Simulation summary

compound; symmetry; system; experimental value; theory; remark; result
Ga₃InAs₄; P4̄m2, tetragonal; -; -; PET-OMAD-S (machine-learned potential); -; "lowest ω_opt(Γ) (< 0 if imaginary) 48.32 cm-1; average linear CTE at 300 K 5.874 ×10⁻⁶ K⁻¹; Grüneisen constant γ at 300 K 0.654; heat capacity at 300 K under constant pressure 188.56 J/(mol K); standard entropy at 298.15 K 283.68 J/(mol K)"
MgNiGe; Pnma; element: Ge; -; a learned potential, harmonic, on a structure that the potential relaxed and DFT didn't; -; "MLIP ratio of the top to the bottom of the first phonon gap (1 if gapless) 1; zero-point vibrational energy (ZPVE) from a machine-learning interatomic potential 34.6 meV/atom; MLIP vibrational entropy S_vib at 298 K 91.8 J/(mol K); Ge phonon band center (MLIP) 172 cm-1; MLIP-predicted per-axis RMS thermal displacement of Ge atoms at 298 K 0.085 Å"
rutile SnO2; P42/mnm; at 6 GPa; SnO2 (P42/mnm) at ambient pressure: standard entropy = 49 J/(mol K) (298 K); PBEsol; -; standard entropy at 298.15 K 55.02 J/(mol K)
B2 AgSc; -; -; -; PBE; -; "average linear CTE at 300 K 14.77 ×10⁻⁶ K⁻¹; Grüneisen constant γ at 300 K 1.772; heat capacity at 300 K under constant pressure 50.76 J/(mol K); standard entropy at 298.15 K 85.64 J/(mol K)"
rock-salt TiC; Fm-3m; at 12 GPa; "TiC (NaCl type, Fm-3m) at ambient pressure: linear thermal expansion coefficient = 7.8 10⁻⁶/K (298 to 1273 K), standard entropy = 24 J/(mol K) (298 K); TiC (cubic, Fm-3m) at ambient pressure: heat capacity = 32.6 J/(mol K) (ceramic, 293 K)"; PBEsol; -; "average linear CTE at 300 K 4.314 ×10⁻⁶ K⁻¹; Grüneisen constant γ at 300 K 1.437; heat capacity at 300 K under constant pressure 32.66 J/(mol K); standard entropy at 298.15 K 22.02 J/(mol K)"
Rh₄Cu₃CaO₁₂; Im3̄, cubic; -; -; PBEsol+DMFT at 600 K; -; "spectral weight on magnetic ions normalised to the total at the poorer edge of the DMFT energy gap, assigned 0 if there is no gap or a broad band sets it 0.0 %; electronic heat capacity coefficient by DMFT 48 mJ/(mol K²)"
Hf₃Ge; Pm3̄n, cubic; -; -; PBEsol; -; "lowest ω_opt(Γ) (< 0 if imaginary) 74.52 cm-1; average linear CTE at 300 K 10.12 ×10⁻⁶ K⁻¹; Grüneisen constant γ at 300 K 1.751; heat capacity at 300 K under constant pressure 101.80 J/(mol K); standard entropy at 298.15 K 171.80 J/(mol K)"
AlPt₂Sc; P6₃/mmc, hexagonal; -; -; PBEsol, quasi-harmonic to first order, at constant pressure, with the electrons' part, if any; -; isobaric heat capacity Cp at 300 K (PBEsol) 96.4 J/(mol K)
Ta₄SiO₁₂; I4̄, tetragonal; -; -; PET-OMAD, quasi-harmonic to first order, at constant pressure (on a structure that the potential relaxed and DFT didn't); -; constant-pressure heat capacity at 300 K from a machine-learning potential 309 J/(mol K)
Al₃BP₄; P4̄3m, cubic; -; -; PBEsol; -; "average linear CTE at 300 K 3.386 ×10⁻⁶ K⁻¹; Grüneisen constant γ at 300 K 0.560; heat capacity at 300 K under constant pressure 158.00 J/(mol K); standard entropy at 298.15 K 150.16 J/(mol K)"
wurtzite AlN; -; at 5 GPa; "AlN (P63mc) at ambient pressure: linear thermal expansion coefficient = 2.23 10⁻⁶/K (along c, at 300 K), heat capacity = 30.1 J/(mol K) (298 K); AlN (hexagonal, P63mc) at ambient pressure: linear thermal expansion coefficient = 4.8 10⁻⁶/K (293 to 773 K), linear thermal expansion coefficient = 5.3 10⁻⁶/K (in the basal plane)"; PET-OMAD-S (machine-learned potential); -; "lowest ω_opt(Γ) (< 0 if imaginary) 225.1 cm-1; average linear CTE at 300 K 2.828 ×10⁻⁶ K⁻¹; linear thermal expansion coefficient perpendicular to the c axis at 300 K 4.001 ×10⁻⁶ K⁻¹; linear expansion coefficient α∥c at 300 K 0.483 ×10⁻⁶ K⁻¹; Grüneisen constant γ at 300 K 0.753; heat capacity at 300 K under constant pressure 30.08 J/(mol K)"
Sn₂Pd; Fm3̄m, cubic; -; Sn2Pd (I41/acd): Sommerfeld coefficient = 5.13 mJ/(mol K²) (at low temperatures, from the heat capacity, on a single crystal); PBEsol with the coupling to phonons; -; Sommerfeld constant γ 3.79 mJ/(mol K²)
LiH; Fm-3m; -; linear thermal expansion coefficient = 35.22 10⁻⁶/K (298 K), heat capacity = 27.9 J/(mol K) (298.15 K), standard entropy = 20.08 J/(mol K) (298.15 K); PBE; doubtful; "average linear CTE at 300 K 30.13 ×10⁻⁶ K⁻¹; Grüneisen constant γ at 300 K 1.160; heat capacity at 300 K under constant pressure 28.22 J/(mol K); standard entropy at 298.15 K 19.082 J/(mol K)"
AlCuNi; P3m1, trigonal; -; -; PET-OMAD-S (machine-learned potential); -; "lowest ω_opt(Γ) (< 0 if imaginary) 114.4 cm-1; average linear CTE at 300 K 14.36 ×10⁻⁶ K⁻¹; linear thermal expansion coefficient perpendicular to the c axis at 300 K 14.06 ×10⁻⁶ K⁻¹; linear expansion coefficient α∥c at 300 K 14.95 ×10⁻⁶ K⁻¹; Grüneisen constant γ at 300 K 1.959; heat capacity at 300 K under constant pressure 69.75 J/(mol K)"
Li4BaTe3; P4/mmm; element: Ba; -; r2SCAN, harmonic; -; "r2SCAN ratio of the top to the bottom of the first phonon gap (1 if gapless) 1.92; zero-point energy EZP from r2SCAN phonons 34.5 meV/atom; r2SCAN vibrational entropy at 298 K 282.4 J/(mol K); r2SCAN Ba-projected mean phonon frequency ⟨ω⟩ 59 cm-1; Ba-sublattice mean force constant at the r2SCAN level 32 N/m; RMS displacement of Ba along one axis at 0 K (r2SCAN) 0.0485 Å"
In2AlN3; P3m1; -; -; PET-OMAD-S (machine-learned potential); -; "lowest ω_opt(Γ) (< 0 if imaginary) 69.24 cm-1; average linear CTE at 300 K 3.892 ×10⁻⁶ K⁻¹; linear thermal expansion coefficient perpendicular to the c axis at 300 K 5.110 ×10⁻⁶ K⁻¹; linear expansion coefficient α∥c at 300 K 1.456 ×10⁻⁶ K⁻¹; Grüneisen constant γ at 300 K 0.774; heat capacity at 300 K under constant pressure 111.42 J/(mol K)"